Computed values

| Crystal | Symmetry | Case | Functional | Remark | Result | experiment |
|---|---|---|---|---|---|---|
| monoclinic CFN$_2$Y | P2$_1$/m, no. 11 | p-type carriers | r²SCAN + spin-orbit coupling | - | absolute Seebeck coefficient S(T = 300 K) at doping level N = 1e+18 cm⁻³ 572 μV/K; absolute Seebeck coefficient S(T = 300 K) at doping level N = 1e+19 cm⁻³ 374 μV/K; absolute Seebeck coefficient S(T = 300 K) at doping level N = 1e+20 cm⁻³ 181 μV/K; absolute Seebeck coefficient S(T = 300 K) at doping level N = 1e+21 cm⁻³ 80 μV/K | - |
| InGa2BSb3P | Cm | - | r2SCAN meta-GGA | - | lowest Γ-point phonon frequency excluding acoustic modes (imaginary reported as negative) 34.54 1/cm | - |
| cubic CO$_2$ (carbon dioxide) | Fm$\bar{3}$m, no. 225 | - | HSE06 hybrid DFT | doubtful: it includes the strain energy of another functional's geometry | formation enthalpy 2.96 eV per atom | - |
| KNaPb2Cl6 | R3 | - | r²SCAN+rVV10 | - | K-site V$_{zz}$ 1.16 ×10²¹ V/m²; potassium electric field gradient (EFG) asymmetry parameter 0.00; K quadrupolar coupling constant C$_Q$ (absolute value) 1.70 MHz; highest NQR transition frequency for K 0.848 MHz; Na-site V$_{zz}$ 0.171 ×10²¹ V/m²; sodium electric field gradient (EFG) asymmetry parameter 0.00 | - |
| Pd4AuBi2 | C2/m | - | r2SCAN meta-GGA | - | occupation n_4d per Pd atom 9.4; E$_F$-referenced center of mass of the occupied Pd 4d partial DOS -2.68 eV; occupation n_5d per Au atom 9.7; E$_F$-referenced center of mass of the occupied Au 5d partial DOS -4.37 eV; occupation n_6s per Bi atom 1.8; E$_F$-referenced center of mass of the occupied Bi 6s partial DOS -11.07 eV | - |
| tetragonal MgZr$_4$Zn$_3$ intermetallic | P4/mmm, no. 123 | - | r2SCAN meta-GGA | - | resistivity × MFP, worst axis 44.8 ×10⁻¹⁶ Ω m² | - |
| hexagonal Bi$_2$Ge$_3$O$_9$ | P6$_3$/m, no. 176 | - | r2SCAN meta-GGA | - | G-modulus 35 GPa; modulus of elasticity 85 GPa | - |
| HfBi2 | Pnnm | (110) surface | r²SCAN+rVV10 | - | workfunction 4.49 eV | - |
| tetragonal cesium sodium magnesium arsenide (CsNaMg$_2$As$_2$) | P4mm, no. 99 | - | HSE06 hybrid DFT | - | theoretical lowest direct bandgap 1.50 eV; bandgap calculated with spin–orbit coupling (SOC) 1.33 eV | - |
| rhombohedral cesium cerium plutonium selenide (Cs$_3$Ce$_3$PuSe$_8$) | R$\bar{3}$m, no. 166 | - | r²SCAN+rVV10 | - | net magnetic moment μ 0.47 μ_B/atom | - |
| Ti4Rh7Si6 | Im-3m | - | r2SCAN meta-GGA | - | bare Drude plasma energy 1.86 eV; energy of the lowest-lying plasmon 20.45 eV; total solar absorptance of an opaque surface 46 %; luminous transmittance of a 10 nm thick film 17 %; mean imaginary dielectric constant ε₂ due to interband transitions at wavelengths of 800 to 2500 nm 23 | - |
| monoclinic Ag$_3$Cl$_2$F$_6$V | C2/m, no. 12 | - | r2SCAN meta-GGA | - | electron effective mass along a direction 5° from [001] 14 m0; electron mass parallel to the b-axis 16 m0; electron effective mass at 5° from the normal to the bc plane 22 m0 | - |
| Fm-3m Au(111) on Pnma SrH2(100) | - | - | r²SCAN+rVV10 with HSE06 band edges | this method failed a lab check: a barrier's change between two metals on one substrate | Φ$_{Bn}$ 1.99 eV; Φ$_{Bp}$ 2.22 eV | - |
| Rb2CePaS4 | P2/m | - | r²SCAN+rVV10 | - | nearest-neighbour Pa–S distance 2.80 angstrom; nearest-neighbour Ce–S distance 2.88 angstrom; nearest-neighbour Rb–S distance 3.29 angstrom | - |
| monoclinic Ca$_2$Pt$_2$Ag intermetallic | C2/c, no. 15 | - | r2SCAN meta-GGA | - | electronic density of states at the Fermi level N(E$_F$) 0.29 per eV per atom | - |
| Ba3ScTi2O9 | P-3m1 | - | HSE06 hybrid DFT | - | theoretical VBM–CBM gap 0.00 eV | - |
| trigonal Ti$_2$W$_7$ intermetallic | P$\bar{3}$m1, no. 164 | - | GGA-PBEsol | - | density of states within about 0.2 eV of the Fermi energy 0.721 states/eV per atom; G$_H$ 101.9 GPa; VRH-averaged elastic modulus E 271.6 GPa; C11 397.2 GPa; C12 210.2 GPa; C13 200.9 GPa | - |
| monoclinic sodium niobium fluoride (Na$_3$NbF$_8$) | C2/c, no. 15 | - | r2SCAN meta-GGA | - | ⟨q$_{Bader}$⟩(Na) 0.91 e; ⟨q$_{Bader}$⟩(Nb) 3.16 e; ⟨q$_{Bader}$⟩(F) -0.74 e | - |
| monoclinic Ag$_2$HgSe$_2$SiTe$_2$(110) surface | C2, no. 5 | - | r2SCAN meta-GGA | - | surface formation energy 0.18 J/m² | - |
| 1T-vanadium diselenide | P$\bar{3}$m1, no. 164 | - | DFT-LDA | - | C33 45.3 GPa; C44 23.6 GPa; C66 68.1 GPa | - |
| hexagonal barium tin oxide (BaSn$_3$O$_4$) | P$\bar{6}$2c, no. 190 | - | HSE06 hybrid DFT | - | unit-cell edge length a 7.711 angstrom; cell parameter along the c axis 6.072 angstrom; D$_{calc}$ 5.921 g cm⁻³; mean nearest-neighbour distance 2.171 angstrom | - |
| hexagonal RbMgF3 | P63/mmc | S on F's site, site 12k at 0.17 0.33 0.58 | r²SCAN with HSE06 band edges | further charges may be stable | (3+/2+) thermodynamic transition level below the conduction band edge 8.35 eV; (2+/+) thermodynamic transition level above the valence band edge 1.83 eV; (2+/+) thermodynamic transition level below the conduction band edge 7.47 eV; (+/0) thermodynamic transition level above the valence band edge 2.84 eV; (+/0) thermodynamic transition level below the conduction band edge 6.45 eV | - |
| rhombohedral AgGaS$_2$ (silver thiogallate) | R$\bar{3}$m, no. 166 | - | GGA-PBEsol | - | volume 17.1 Å³ per atom | AgGaS2 (I-42d): volume = 21.15 Å³/atom (diffraction) |
| tetragonal Cs$_2$SSb$_2$Sc$_2$ | I4/mmm, no. 139 | - | r²SCAN+rVV10 | - | occupation n_5p per Cs atom 6.0; E$_F$-referenced center of mass of the occupied Cs 5p partial DOS -9.75 eV; occupation n_3d per Sc atom 1.7; E$_F$-referenced center of mass of the occupied Sc 3d partial DOS -2.68 eV; occupation n_5s per Sb atom 1.7; E$_F$-referenced center of mass of the occupied Sb 5s partial DOS -8.49 eV | - |